Compound  Symmetry  System  Theory  Remark  Result  expt.
Ca-Mg-Zn compound Ca3Mg4Zn4  Immm, no. 71  -  DFT-r2SCAN  -  modulus of rigidity (G) 16.5 GPa; Young's modulus 43.4 GPa; Poisson's ratio 0.32; crystallographic density Dx 3.06 g/cm3; bulk modulus 39.3 GPa; universal anisotropy 3.0  -
Cu-Ag compound Cu2Ag  I4/mmm, no. 139  -  DFT-r2SCAN  -  volume per atom 13.4 Å³ per atom  -
La2C2Bi  C2/c, no. 15  -  DFT-r2SCAN  -  electric field gradient Vzz at Bi 4.25 ×10²¹ V/m²; quadrupole asymmetry parameter for bismuth 0.28; magnitude of CQ(Bi) 43.4 MHz; highest ν_NQR(Bi) 7.18 MHz  -
Pb2(CO3)Br2  P4/mbm, no. 127  -  DFT-r2SCAN  -  dimensionless Fröhlich coupling strength for electrons 3.52; electron polaron stabilization energy 86 meV; polaron-renormalized electron effective mass 1.1 mₑ; hole Fröhlich parameter αh 5.67; mean longitudinal optical phonon energy 23 meV  -
BaSr3Te4 (barium strontium telluride)  Pm-3m, no. 221  -  r2SCAN+rVV10  -  volume per atom 38.7 Å³ per atom  -
Ca-Ag-Zn compound CaAgZn  Ima2, no. 46  -  DFT-r2SCAN  -  optical dielectric constant (real part, 633 nm) -13; optical dielectric constant (imaginary part, 633 nm) 15  -
Ta-Pd compound Ta4Pd  Fmmm, no. 69  (010) surface, 6.7-Å-thick slab  DFT-HSE06  -  electron work function 4.76 eV  -
LaGaO3 (lanthanum gallium oxide)  Imma, no. 74  -  rVV10  -  calculated energy band gap 3.42 eV  LaGaO3 (orthorhombic perovskite, Pnma): band gap 4.4 eV
YbAl2Si2 (ytterbium aluminum silicide)  P-3m1, no. 164  -  DFT-r2SCAN  -  minimum Al–Si interatomic distance 2.50 Å; minimum Yb–Si interatomic distance 2.96 Å  -
Zr2Ni2Si3  Cmcm  -  DFT-HSE06  -  calculated energy band gap 0.00 eV  -
Cs2MgSnS4  I-42m  -  DFT (LDA)  doubtful: it includes the strain energy of another functional's geometry  enthalpy of formation -1.13 eV/atom  -
Sr8P5Se  I-4  -  r2SCAN+rVV10  -  ρ × λ (worst axis) 51.9 ×10⁻¹⁶ Ω m²  -
Sr2Zn2As3 (strontium zinc arsenide)  C2/m, no. 12  -  DFT-r2SCAN  -  effective mass of holes in the b direction 0.19 mₑ; hole effective mass at 7° from the c* axis 0.59 mₑ; hole effective mass at 7° from the a axis 6.2 mₑ  -
rock-salt CdO  -  -  BLYP  without LO-TO splitting  highest optical phonon frequency at Γ 204 cm⁻¹  highest zone-centre phonon 262 cm⁻¹ (rocksalt, infrared measurements)
Fe5Si (iron silicide)  P-3m1, no. 164  -  DFT-r2SCAN  -  average QTAIM charge of Fe 0.06 e; average QTAIM charge of Si -0.29 e  -
Ti(CO3)2  P21/c, no. 14  -  derived from HSE06, and from the study of self-trapping (r2SCAN+rVV10, with the carrier's self-interaction removed), with any spin-orbit correction  -  calculated energy gap, corrected for any spin-orbit coupling, minus the depth of the self-trapped hole (STH) state measured from the VBM 1.63 eV  -